First-principles data

Compound; Space group; System; Method; Remark; Result; experiment
ZnWN2; P63/mmc, No. 194; hole carriers; HSE06 with spin–orbit coupling; -; "Seebeck coefficient at 300 K and a carrier concentration of 1e+18 cm⁻³ 422 μV K⁻¹; Seebeck coefficient at 300 K and a carrier concentration of 1e+19 cm⁻³ 229 μV K⁻¹; Seebeck coefficient at 300 K and a carrier concentration of 1e+20 cm⁻³ 80 μV K⁻¹"; -
Cd2Be4Se3Te3; P3m1; +1.6% biaxial strain in the (0001) plane; HSE06; -; "calculated minimum vertical band gap 1.410 eV; energy difference ΔE with respect to the unstrained lattice 3.805 meV per atom; half-trace of the in-plane stress tensor (compression negative) 1.659 GPa"; -
Sr6P3O; Cmc21, No. 36; -; r2SCAN+rVV10; -; cell volume per atom 30.8 Å^3/atom; -
SrRuRh2Ga4; R-3m, No. 166; -; r2SCAN; metallic, and in good metals electrons carry most of the heat; "B/G ratio 1.84; longitudinal wave speed cL 4.71 km s⁻¹; vt 2.64 km s⁻¹; mean sound velocity vm 2.94 km s⁻¹; θD 335 K; κph,min 0.82 W/(m K)"; -
Be2Sn2As3P; C2; temperature: 300; HSE06; -; κL,c (300 K, BTE, HSE06) 26.53 W/(m K); -
C16H20Fe4MoN4O20; I-42m, No. 121; -; r2SCAN+rVV10; -; valence-band separation Ev1 − Ev2 within the VBM spin channel 1.43 eV; -
RbNpCl5; C2/c, No. 15; -; r2SCAN+U; -; "⟨q_Bader⟩(Rb) 0.90 e; ⟨q_Bader⟩(Np) 2.36 e; ⟨q_Bader⟩(Cl) -0.65 e"; -
PbO; Pmn21, No. 31; -; HSE06; -; calculated electronic band gap of a single layer 3.47 eV; -
ilmenite ZnSnO3; -; strained +2.25% in shear between [11-20] and [0001]; HSE06; -; "calculated minimum vertical band gap 3.361 eV; median optical excitation energy 10.54 eV"; unstrained ZnSnO3 (R-3): optical gap = 3.7 eV (at an unstated temperature, by optical absorption)
Ag2TeO3; P21/c, No. 14; -; r2SCAN; -; bulk elastic modulus 37 GPa; -
CuSi2P3; Imm2; -; r2SCAN; -; density of states at the Fermi energy 0.050 per eV per atom; -
CsAgIn2Br8; P-3, No. 147; -; r2SCAN+rVV10; -; "E_hull 30 meV per atom; cohesive energy per atom 2.85 eV atom⁻¹; mass density 4.57 g/cm³"; -
CaMgGe; Pnma, No. 62; electrons as charge carriers; HSE06 with spin–orbit coupling; -; "Seebeck coefficient at 600 K and a carrier concentration of 1e+19 cm⁻³ -327 μV K⁻¹; Seebeck coefficient at 600 K and a carrier concentration of 1e+20 cm⁻³ -229 μV K⁻¹; Seebeck coefficient at 600 K and a carrier concentration of 1e+21 cm⁻³ -93 μV K⁻¹"; -
FeGa(BO3)2; R-3; -; HSE06; -; max abs(m) in Fe atomic spheres 4.13 μB; -
SrRu2Ga2C; P4/mmm, No. 123; -; r2SCAN; -; "absolute value of the nuclear quadrupole coupling constant of ruthenium 52.5 MHz; highest Ru NQR frequency 14.6 MHz; electric field gradient (EFG) Vzz at gallium nuclei -2.55 ×10²¹ V/m²; EFG asymmetry (Ga) 0.00; absolute value of the nuclear quadrupole coupling constant of gallium 10.5 MHz; highest Ga NQR frequency 5.27 MHz"; -
Li2VWO6; P1; -; r2SCAN+U; -; magnetic moment 0.00 μB/atom; -
MgZnSeS; R3m, No. 160; Cr_{Mg} defect; r2SCAN with HSE06 band edges; -; "number of unpaired electrons per defect of charge +1 3; number of unpaired electrons per defect of charge 0 4; number of unpaired electrons per defect of charge -1 5"; -
FrH2Cl; Pmmn; -; r2SCAN+rVV10; -; "E_hull 40 meV per atom; mass density 4.40 g/cm³; spin-orbit-corrected formation energy per atom -1.096 eV atom⁻¹"; -
NiAlGe2; Cmmm; -; r2SCAN; -; "mass density 5.49 g/cm³; energy relative to competing phases 32 meV per atom; cohesive energy per atom 4.31 eV atom⁻¹; electronic DOS g(EF) 0.24 per eV per atom"; -
LaCoCuGe2; I-4m2, No. 119; -; r2SCAN; metallic, and in good metals electrons carry most of the heat; "B/G ratio 1.55; longitudinal wave speed cL 5.03 km s⁻¹; vt 2.97 km s⁻¹; mean sound velocity vm 3.29 km s⁻¹; θD 374 K; κph,min 0.89 W/(m K)"; -
Cd7ZnTe8; F-43m, No. 216; -; r2SCAN; -; "Zn rms vibrational amplitude per axis at 0 K 5.3 pm; Zn rms vibrational amplitude per axis at 300 K 14.1 pm; Cd rms vibrational amplitude per axis at 0 K 4.8 pm; Cd rms vibrational amplitude per axis at 300 K 15.1 pm; Te rms vibrational amplitude per axis at 0 K 4.2 pm; Te rms vibrational amplitude per axis at 300 K 12.8 pm"; -
ramsdellite TiO2; Pnma; at 300 K; r2SCAN; -; "median vg (heat carriers, highest-κ direction) 3.5 km s⁻¹; median relaxation time of heat-carrying phonons along the highest-κ direction 2.9 ps"; -
C27H29NO6S; P1; -; r2SCAN+rVV10; -; "elastic constant C11 21.5 GPa; elastic constant C12 10.4 GPa; elastic constant C13 9.8 GPa; elastic constant C22 17.0 GPa; elastic constant C23 8.5 GPa; elastic constant C33 22.4 GPa"; -
BaLa2ZnO5; I4/mcm, No. 140; hole carriers; r2SCAN with spin–orbit coupling; -; "Seebeck coefficient at 600 K and a carrier concentration of 1e+18 cm⁻³ 686 μV K⁻¹; Seebeck coefficient at 600 K and a carrier concentration of 1e+19 cm⁻³ 489 μV K⁻¹; Seebeck coefficient at 600 K and a carrier concentration of 1e+20 cm⁻³ 297 μV K⁻¹; Seebeck coefficient at 600 K and a carrier concentration of 1e+21 cm⁻³ 133 μV K⁻¹"; -
Sr2NiCu3As4; P-4m2, No. 115; -; r2SCAN; -; "Im ε_inter at ħω = 3 eV 10; Im ε_inter at ħω = 5 eV 9.1"; -
TaNbSe3; P21/m, No. 11; -; r2SCAN; -; "Fermi-level DOS projected onto Ta 5d orbitals (per eV per Ta atom) 0.75; Fermi-level DOS projected onto Nb 4d orbitals (per eV per Nb atom) 0.45; Fermi-level DOS projected onto Se 4p orbitals (per eV per Se atom) 0.11"; -
BaCu(SeO3)2; C2/c, No. 15; -; r2SCAN; -; "E_hull 0.0 meV per atom; cohesive energy per atom 4.25 eV atom⁻¹; mass density 4.54 g/cm³"; -
La12Co6Zn; Im-3; -; r2SCAN; -; Curie–Weiss temperature 193 K; -
SrHfWO6; P-31c; -; r2SCAN; -; bulk elastic modulus 101 GPa; -
ZnInON; Pmc21, No. 26; -; r2SCAN; -; "shear modulus G 45.2 GPa; Young's modulus (Y) 122 GPa; Poisson's coefficient ν 0.35; mass density 6.38 g/cm³; hydrostatic bulk modulus 135 GPa; elastic anisotropy index Aᵁ 0.12"; -
InAlP2; Cm, No. 8; P_{In}⁰ defect (site 1 of 3), 36 atoms/cell; GW (G0W0 from r2SCAN); -; calculated HOMO-LUMO energy gap ΔEHL 1.049 eV; -
NaCaBiWO6; R3, No. 146; -; r2SCAN; -; "hole self-trapping energy 1.09 eV; self-trapped hole level depth 2.00 eV"; -